Calculated properties

AM05 run on cubic zinc monoselenide finished: me* = 0.10 mₑ [measured: electron mass = 0.17 m_e (zincblende, 300 K, density-of-states)]
PBEsol+D3 run on Na2Te [Fm-3m] finished: me* = 0.22 mₑ
optB88-vdW run on Mo2SSe3 [Cm] finished: me* = 0.73 mₑ
DFT (PBEsol) run on cubic boron monoarsenide [F-43m, cubic], under biaxial strain of +3% in the (001) plane, other dimensions fixed finished: me* = 0.30 mₑ
PBE+D3(BJ) run on ScB5N6 [P-62m, hexagonal] finished: me* = 0.65 mₑ
DFT (PBEsol) run on ordered ZnS0.5Te0.5 [P-4m2, tetragonal], (001) in-plane biaxial strain of +3.6% finished: me* = 0.11 mₑ
MS2 run on ScInAl2N4 [P4mm] finished: me* = 0.33 mₑ
DFT (PBE) run on orthorhombic tridymite (silicon(IV) oxide) [C222_1, orthorhombic], under biaxial strain of +3% in the (100) plane, other dimensions fixed finished: me* = 0.57 mₑ [measured: SiO2 (amorphous): electron mass = 0.5 m_e (film, tunnelling effective mass, thermally grown thin oxide, Fowler-Nordheim tunnelling)]
r2SCAN+rVV10 run on Ag2HgSI2 [Cmc2_1, orthorhombic] finished: me* = 0.28 mₑ
PW91 run on cubic BaSnO3 [Pm-3m], at 20 GPa finished: me* = 0.23 mₑ [measured: BaSnO3 (cubic perovskite, Pm-3m): electron mass = 0.19 m_e (film, 1.6e+19 carriers per cm³, n-type doped)]
optB88-vdW run on LiScS2 [R-3m, rhombohedral], under 4 GPa finished: me* = 0.52 mₑ
DFT-LDA run on cubic ZnIn2S4 [Fd-3m] finished: me* = 0.11 mₑ
r2SCAN+D4 run on Bi2S2BrCl [P3m1] finished: me* = 0.50 mₑ
DFT (PBEsol) run on K4ZnAsP [R3m, rhombohedral] finished: me* = 0.25 mₑ
DFT (PBEsol) run on rocksalt strontium monoselenide finished: me* = 0.37 mₑ
DFT (PBEsol) run on Ga2AlP3 [I-4m2], on the lattice of In2AlP3 finished: me* = 0.07 mₑ
PBE+D3(BJ) run on zinc silicon nitride [R3m, rhombohedral], (0001) in-plane biaxial strain of -1.5% finished: me* = 0.24 mₑ
DFT (PBEsol) run on 2H-zinc monosulfide finished: me* = 0.17 mₑ [measured: electron mass = 0.28 m_e (experimental value quoted from Madelung's 1992 compilation)]
DFT (PBEsol) run on ilmenite-type magnesium metastannate [R-3, rhombohedral] finished: me* = 0.29 mₑ
DFT (PBE) run on ScCdInO4 [R3m], -3% biaxial strain in the (11-20) plane finished: me* = 0.28 mₑ
mBJ run on zincblende boron nitride, (110) in-plane biaxial strain of +3% finished: me* = 0.41 mₑ
DFT-LDA run on cadmium metaphosphate [P-31m, trigonal] finished: me* = 0.39 mₑ
DFT-LDA run on Al3PAs2 [P3m1, trigonal], (10-10) in-plane biaxial strain of +2% finished: me* = 0.34 mₑ
DFT (PBE) run on antifluorite Na2S [Fm-3m], at 8 GPa finished: me* = 0.30 mₑ
DFT-LDA run on Al4Te2SeS [Pm] finished: me* = 0.49 mₑ
DFT (PBEsol) run on 3C-carborundum [F-43m, cubic], (110) in-plane biaxial strain of +1.5% finished: me* = 0.29 mₑ [measured: unstrained SiC (3C, F-43m): electron mass = 0.32 m_e (conductivity)]
r2SCAN+D4 run on BiGeSBr3 [P3m1, trigonal] finished: me* = 0.48 mₑ
DFT (r2SCAN) run on NaMg3SiAs [P4/nmm] finished: me* = 0.40 mₑ
DFT-LDA run on InAlS3 [Cm, monoclinic], -3% strain along the [010] axis, no transverse cell relaxation finished: me* = 0.37 mₑ
mBJ run on zinc germanium dinitride [R-3m, rhombohedral] finished: me* = 0.37 mₑ
PBE+D4 run on MgZn2Se3 [I-4m2, tetragonal] finished: me* = 0.12 mₑ
DFT (r2SCAN) run on MgGeSb2I4 [P3m1, trigonal] finished: me* = 0.40 mₑ